Computed values

Compound; Symmetry; Case; lab value; Method; Remark; Result
boron monoselenide (BSe); P3̄m1; using the BS cell parameters; -; r2SCAN+D3(BJ); -; calculated Eg (direct) 3.708 eV
CsKO; C2/m; -; -; DFT-PBEsol; -; calculated Eg (direct) 0.734 eV
C₃H₉Br₂IS; C2/c; -; -; DFT-PBEsol; -; calculated Eg (direct) 2.340 eV
bismuth tetroxide (BiO₂); C2/c; -; optical gap = 2.0 eV (at an unstated temperature); optB88-vdW; -; calculated Eg (direct) 1.347 eV
LaYO2Te; I4mm; -1.6% biaxial strain in the (001) plane; -; DFT-HSE06; -; "calculated Eg (direct) 3.065 eV; hole effective mass mh* harmonically averaged over directions 0.440 m₀; energy difference ΔE with respect to the unstrained lattice 6.498 meV/atom; mean in-plane stress (negative in compression) -3.224 GPa"
gallium(II) sulfide (GaS); R3̄m; uniaxial [112̄0] strain of -1.2%; GaS (3-layer polytype, R-3m): band gap = 2.55 eV (film, room-temperature photoluminescence); DFT-r2SCAN; -; calculated Eg (direct) 2.280 eV
AlGaInAs₃; C222₁; -; -; GW (G₀W₀@r2SCAN); -; calculated Eg (direct) 1.520 eV
GaIn₂P₃; I4̄m2; -; -; DFT (LDA); -; calculated Eg (direct) 0.786 eV
Hg₃MgSe₂Te₂; Cmm2; -; -; DFT-HSE06; -; calculated Eg (direct) 0.642 eV
Li6OTe2; P-3m1; -; -; DFT-HSE06; -; "calculated Eg (direct) 2.375 eV; hole effective mass mh* harmonically averaged over directions 0.449 m₀"
wurtzite cadmium sulphide; P6₃mc; -; band gap = 2.4 eV (greenockite); DFT-HSE06; -; calculated Eg (direct) 2.151 eV
Cu₂LuLaO₂Te₂; P4mm; using the LaLuCu₂O₂Se₂ cell parameters; -; DSH+SOC; -; calculated Eg (direct) 2.202 eV
Ag2ZnSiS4; I-42m; -; Ag2ZnSiS4 (Pc): optical gap = 3.28 eV (at an unstated temperature, by diffuse reflectance spectroscopy); RS-DDH; -; calculated Eg (direct) 2.619 eV
Si₆H₂₂N₂O₆P₂; P2₁/c; -; -; rVV10; -; calculated Eg (direct) 3.991 eV
MgSnPb₃Te₅; R3m; -; -; DFT-HSE06; -; calculated Eg (direct) 0.986 eV
Cd4ZnSe2Te3; R3m; on the lattice of Hg4ZnSe2Te3; -; LAK; -; calculated Eg (direct) 0.724 eV
Pb₄Ge₂SeTe₅; P3m1; using the Pb₄Sn₂SeTe₅ cell parameters; -; DFT-HSE06; -; calculated Eg (direct) 1.147 eV
monoclinic lutetia; C2/m; -; Lu2O3 (Ia-3): band gap = 5.5 eV; LC-ωPBE; -; calculated Eg (direct) 11.02 eV
Mg₂SSe; I4₁/amd; at 2 GPa; -; DFT-HSE06; -; calculated Eg (direct) 3.266 eV
SrSnSe2; R-3m; -; -; r2SCAN0; -; calculated Eg (direct) 2.381 eV
C₆H₄BrNO; P2₁; -; -; B3LYP; -; calculated Eg (direct) 2.867 eV
InScKCsCl₆; R3; -; -; DFT-r2SCAN; -; calculated Eg (direct) 3.024 eV
Bi₂Sr₂O₇; Imma; uniaxial [001] strain of -0.8%; -; DFT-PBEsol; -; calculated Eg (direct) 0.644 eV
RbScHgBr6; P312; (11-20) surface, 3.5 Å film; -; HSEsol; -; calculated Eg (direct) 4.288 eV
SrZn2F6; C2/m; +1.2% biaxial strain in the (001) plane; -; DFT-HSE06; -; calculated Eg (direct) 7.214 eV
SnPtS2Se2; Imm2; -; -; GW (G₀W₀@r2SCAN); -; calculated Eg (direct) 1.398 eV
MgCdSSe; R3m; +1.5% uniaxial strain along [0001], other dimensions held; -; DD-r2SCANH; -; calculated Eg (direct) 2.809 eV
Pb₃MgSe₂Te₂; Cmmm; -; -; CAM-B3LYP; -; "calculated Eg (direct) 2.981 eV; median photon energy of the optical transitions 5.437 eV"
MoWO₆; -; atomically thin sheet, biaxial in-plane strain ε = +1.6%; -; GW (G₀W₀@PBE); -; calculated Eg (direct) 4.907 eV
CrVO4-type indium(III) phosphate; -; -; -; OFR2; doubtful: it relaxed to a cell whose proportions differ from the given one's by over 8%; calculated Eg (direct) 2.911 eV
Y₂Ba₂O₅; C2/m; -; -; r2SCAN+D3(BJ)-ATM; -; calculated Eg (direct) 3.495 eV
CsHTe; P2₁/m; at 0.5 GPa; -; DD-r2SCANH; -; calculated Eg (direct) 3.789 eV